Simulation summary

Q: What does r2SCAN give for Ga5Cu2Ti4 (P2/m)?
A: The cell volume per atom is 15.0 Å3/atom.

Task: estimate the r2SCAN result for TiCr2Te4 (C2/m).
Answer: cell volume per atom 25.4 Å3/atom

Task: estimate the r2SCAN result for NbHfSi2P2 (P4mm).
Answer: cell volume per atom 15.9 Å3/atom

Q: What does r2SCAN give for Cs2ZrCl6 (Fm-3m)?
A: The cell volume per atom is 32.0 Å3/atom.
In experiments on it, the volume is 31.50 Å³/atom (diffraction).

Task: estimate the r²SCAN+U result for V4MnMgO12 (C2).
Answer: cell volume per atom 13.5 Å3/atom

Q: What does r2SCAN give for Zn3Cs2O4 (Ibam)?
A: The cell volume per atom is 17.1 Å3/atom.

Q: What does GFN1-xTB (tight binding) give for Ga6PAs5 (C2) (uniaxial strain ∥ [100]: +2%)?
A: The cell volume per atom is 23.9 Å3/atom.

Q: What does PBEsol give for antiperovskite Ca3NBi?
A: The cell volume per atom is 22.7 Å3/atom.
In the lab, it shows a volume of 23.36 Å³/atom (diffraction).